- L21 Ni₂CuSn, (111)-plane biaxial strain: -3%, cell clamped out of plane: SG4 D(E) averaged from about 0.2 eV below to about 0.2 eV above EF 0.499 states/eV per atom, mean Fermi velocity ⟨vF⟩ 6.534 10⁵ m/s, E_strained − E_unstrained 32.97 meV atom⁻¹, half-trace of the in-plane stress tensor (compression negative) -14.66 GPa
- Sr₂NiIr (R3m, no. 160): r²SCAN+rVV10 nearest-neighbour Ni–Ir distance 2.40 angstrom, nearest-neighbour Sr–Ir distance 3.12 angstrom, nearest-neighbour Sr–Ni distance 3.12 angstrom
- Ru₇B₃ (P6₃mc, no. 186): DFT-r2SCAN nearest-neighbour Ru–B distance 2.12 angstrom
- HfSiO4 (I-4m2): DFT-PBEsol θD from elastic constants 307.1 K
- Ag₂HgSiSe₂S₂ (Fmm2, no. 42): DFT-r2SCAN G 15.0 GPa, modulus of elasticity in tension 41.3 GPa, lateral contraction ratio ν 0.38, density 5.73 g/cc, inverse volume compressibility 55.0 GPa, elastic anisotropy index Aᵁ 0.80
- Y2Rh5Ga4 (Fmmm): DFT-r2SCAN average Bader volume of Y 16.3 Å3, average Bader volume of Rh 20.8 Å3, average Bader volume of Ga 14.7 Å3
- U₂PtC₂ (I4/mmm, no. 139): DFT-r2SCAN compression modulus 159 GPa
- TiV3 (P4/nmm): DFT-r2SCAN Ti 3d contribution to N(EF) in states per eV per Ti atom 1.03, V 3d contribution to N(EF) in states per eV per V atom 0.98
- MgCdMnTe3 (P3m1): DFT-r2SCAN mean local plus induced spin moment per Mn atom 4.91 μ_B
- Sc2(CN2)3 (R-3c), (01-12) surface: DFT-r2SCAN surface electron affinity (semilocal DFT) 3.29 eV, surface semilocal IP 6.98 eV
- B₄AsP₃ (I4̄2m, no. 121): DFT-r2SCAN mean atomic volume 12.1 Å^3/atom
- Cr₂ZrTe₄ (C2/m, no. 12): r²SCAN + spin-orbit coupling magnetic anisotropy constant K 0.37 MJ/m³, MAE 0.14 meV per magnetic atom, μ₀H_K 1.9 T, magnetic hardness parameter √(K/(μ₀M_s²)) 1.39, theoretical maximum energy product 48 kJ/m³, spin-only magnetisation 0.49 T
- HfGe on an AlGaN₂(0001) substrate: DFT-r2SCAN interfacial energy σ 1.81 J/m^2
- TaV₂C₂ (R3̄m, no. 166): DFT-r2SCAN absolute value of eQV_zz/h at the vanadium nucleus 1.71 MHz, highest V NQR frequency 0.366 MHz, C-site Vzz 0.25 ×10²¹ V/m², C quadrupolar asymmetry parameter ηQ 0.00
- BaPd(PO4)2 (C2/m): DFT-r2SCAN Ba-site Vzz -15.4 ×10²¹ V/m², Ba quadrupolar asymmetry parameter ηQ 0.23, absolute value of eQV_zz/h at the barium nucleus 88.0 MHz, highest Ba NQR frequency 44.4 MHz, P-site Vzz -2.55 ×10²¹ V/m², P quadrupolar asymmetry parameter ηQ 0.19
- LaNiAl (C2/m), +1.12% shear strain between [010] and [100]: HISS+SOC D(E) averaged from about 0.2 eV below to about 0.2 eV above EF 0.358 states/eV per atom, E_strained − E_unstrained 0.446 meV atom⁻¹, τ_shear 0.617 GPa
- CaLaNpO6 (P-31c): DFT-r2SCAN per-atom electron population of the occupied La(5d) states 1.0, centroid of the occupied La 5d PDOS (E_VBM = 0) -2.43 eV, per-atom electron population of the occupied La(4f) states 0.2, centroid of the occupied La 4f PDOS (E_VBM = 0) -1.45 eV, per-atom electron population of the occupied Np(6d) states 1.7, centroid of the occupied Np 6d PDOS (E_VBM = 0) -3.16 eV
- ordered Sr₀.₅Ca₀.₅O (R3̄m, no. 166): DFT-r2SCAN per-atom electron population of the occupied O(2p) states 5.4, centroid of the occupied O 2p PDOS (E_VBM = 0) -0.92 eV
- Rb₅AuI₄ (I4/mmm, no. 139), biaxial ε∥ = +1%, (001) plane: HISS calculated bandgap 3.55 eV
- Ca₂Al₂Te₅ (P3̄m1, no. 164), (0001)-plane biaxial strain: +1.6%, cell clamped out of plane: r²SCAN+D3(BJ) calculated bandgap 0.70 eV
- CsRb₂MnBr₅ (I4/mcm, no. 140): r²SCAN+U+rVV10 shifted to the HSE06 gap refractive index in the long-wavelength limit 1.72, clamped-ion dielectric permittivity ε(∞) 2.95, refractive index at a wavelength of 589 nm 1.75, long-wavelength birefringence 0.012, optical birefringence at 589 nm 0.013, Abbe value 35
- Hf₂Pd₂Au (Cmcm, no. 63): DFT-r2SCAN 11 component of the elastic stiffness tensor in Voigt notation 247 GPa, 12 component of the elastic stiffness tensor in Voigt notation 124 GPa, 13 component of the elastic stiffness tensor in Voigt notation 118 GPa, 22 component of the elastic stiffness tensor in Voigt notation 276 GPa, 23 component of the elastic stiffness tensor in Voigt notation 102 GPa, 33 component of the elastic stiffness tensor in Voigt notation 259 GPa
- ordered Ga₀.₂₅Al₀.₇₅N (I4̄2m, no. 121), neutral hydrogen interstitial, 40-atom simulation cell: r²SCAN+D3(BJ)-ATM calculated widest gap in the density of states around EF 3.895 eV, calculated HOMO-LUMO gap 0.000 eV [observed: Ga0.25Al0.75N (alloy, wurtzite, P63mc): band gap = 5.25 eV (film, 300 K, deep-UV photoluminescence)]
- TbCu₃Te₃ (R3̄, no. 148): DFT-HSE06 enthalpy of formation -0.73 eV atom⁻¹
- Pt₄B₃ (C2/c, no. 15), (001) slab, terminated by B over Pt and, on the other side, terminated by Pt over B: DFT-r2SCAN average surface formation energy 1.55 J/m^2, half the trace of the mean surface stress tensor (tensile positive) 0.5 N/m
- CaAlSn (Pnma, no. 62): DFT-r2SCAN Ca-site Vzz 0.37 ×10²¹ V/m², Ca quadrupolar asymmetry parameter ηQ 0.12, absolute value of eQV_zz/h at the calcium nucleus 0.361 MHz, highest Ca NQR frequency 0.077 MHz, Al-site Vzz 0.90 ×10²¹ V/m², Al quadrupolar asymmetry parameter ηQ 0.30
- BaMnS₃ (Pnma, no. 62): DFT-r2SCAN nearest-neighbour Mn–S distance 2.33 angstrom, nearest-neighbour Ba–S distance 3.19 angstrom
- potassium octahydrotriborate (KB₃H₈) (P2₁/m, no. 11), electrons in the conduction band: r²SCAN + spin-orbit coupling absolute Seebeck coefficient S(T = 300 K) at doping level N = 1e+18 cm⁻³ -684 uV/K, absolute Seebeck coefficient S(T = 300 K) at doping level N = 1e+19 cm⁻³ -486 uV/K, absolute Seebeck coefficient S(T = 300 K) at doping level N = 1e+20 cm⁻³ -294 uV/K, absolute Seebeck coefficient S(T = 300 K) at doping level N = 1e+21 cm⁻³ -126 uV/K
- non-crystalline Si₂₈.₆B₈.₅O₄₈.₄N₁₄.₅: r²SCAN with HSE06's shift (remark: a learned potential made the glass) calculated band gap energy by the Tauc method 5.622 eV, refractive index (633 nm) 1.582
- Y₂MoO₄(SeO₃)₂ (P1̄, no. 2): DFT-r2SCAN me* 9.80 m_0
- PrAgO₃ (R3̄c, no. 167): SOGGA (remark: doubtful: the cells may be in different spin or electronic states, so their differences needn't come from the stated change) mean atomic volume 13.2 Å^3/atom
- AlPTe₄ (P4̄2c, no. 112), temperature: 900, bands: hse06, carriers: electrons, doping: 19: r²SCAN's bands fitted to HSE06's (with spin-orbit coupling) bandgap of the input band structure (HSE06 with SOC) 1.00 eV